{"formula": "Al3FeSc3Si2", "sg": "P-62m", "xc": "r2SCAN", "bulk modulus K [GPa]": 108}
{"formula": "scheelite-type MoSrO4", "xc": "PBEsol", "bulk modulus K [GPa]": 72, "measured": "bulk modulus 71 GPa (scheelite, powder, 300 K, high-pressure x-ray diffraction)"}
{"formula": "Bi3Al4Ni8Sb", "sg": "Cm", "xc": "PET-OMat-S (machine-learned potential)", "bulk modulus K [GPa]": 111}
{"formula": "Be3Cr2Si", "sg": "Cmcm", "case": "no spin", "xc": "r2SCAN", "bulk modulus K [GPa]": 204}
{"formula": "Au2CaSrSi2", "sg": "P-6m2", "xc": "r2SCAN", "bulk modulus K [GPa]": 69}
{"formula": "TiVNiAl7", "sg": "I4/mmm", "case": "no spin", "xc": "r2SCAN", "bulk modulus K [GPa]": 129}
{"formula": "Al2GaN3", "sg": "I-4m2", "xc": "PBEsol", "bulk modulus K [GPa]": 198}
{"formula": "B2 CoAl", "sg": "Pm-3m", "case": "at 9 GPa", "xc": "PET-OMAD-S (machine-learned potential)", "bulk modulus K [GPa]": 220, "measured": "CoAl (Pm-3m) at ambient pressure: bulk modulus 162 GPa"}
{"formula": "H2CdO2", "sg": "P-3m1", "case": "+1% biaxial strain in the (0001) plane", "xc": "PBE+D3(BJ)", "bulk modulus K [GPa]": 47, "measured": "unstrained H2CdO2 (P-3m1): bulk modulus 37.6 GPa (powder, 300 K, X-ray diffraction in a diamond anvil cell)"}
{"formula": "Na2GeN2", "sg": "C2/c", "xc": "r2SCAN+rVV10", "bulk modulus K [GPa]": 74}
{"formula": "Sn4Mo4Ta", "sg": "I4/m", "xc": "r2SCAN", "bulk modulus K [GPa]": 132}
{"formula": "zinc-blende CdS", "sg": "F-43m", "case": "+0.75% biaxial strain in the (110) plane", "xc": "PBEsol", "bulk modulus K [GPa]": 60, "measured": "unstrained CdS (P63mc): bulk modulus 62 GPa"}
{"formula": "AlLi2Ti", "sg": "Fm-3m", "xc": "MACE-MPA-0 (machine-learned potential)", "bulk modulus K [GPa]": 53}
{"formula": "PdK2C2", "sg": "P-3m1", "xc": "r2SCAN+rVV10", "bulk modulus K [GPa]": 40}
{"formula": "Eu2SiO4", "sg": "Fddd", "xc": "r2SCAN", "bulk modulus K [GPa]": 97}
{"formula": "ZnCSe3", "sg": "R-3c", "xc": "PBEsol", "bulk modulus K [GPa]": 54}
{"formula": "K2Te", "sg": "Fm-3m", "xc": "PBEsol", "bulk modulus K [GPa]": 14}
{"formula": "cubic Rb2S", "case": "-1.6% biaxial strain in the (001) plane", "xc": "PBEsol", "bulk modulus K [GPa]": 20}
{"formula": "SnHf6BAs", "sg": "P-6", "xc": "r2SCAN", "bulk modulus K [GPa]": 143}
{"formula": "TiSi2C3", "sg": "P3m1", "xc": "PBEsol", "bulk modulus K [GPa]": 200}
{"formula": "BiLi6Sb", "sg": "P4/mmm", "case": "1 + 1 superlattice", "xc": "PBEsol", "bulk modulus K [GPa]": 32}
{"formula": "PbBaGe2O6", "sg": "P4/mmm", "xc": "PBEsol", "bulk modulus K [GPa]": 169}
{"formula": "ZnOs2La2", "sg": "Immm", "xc": "r2SCAN", "bulk modulus K [GPa]": 104}
{"formula": "AgCu3Co4", "sg": "P-6m2", "xc": "EAM (force field)", "bulk modulus K [GPa]": 136}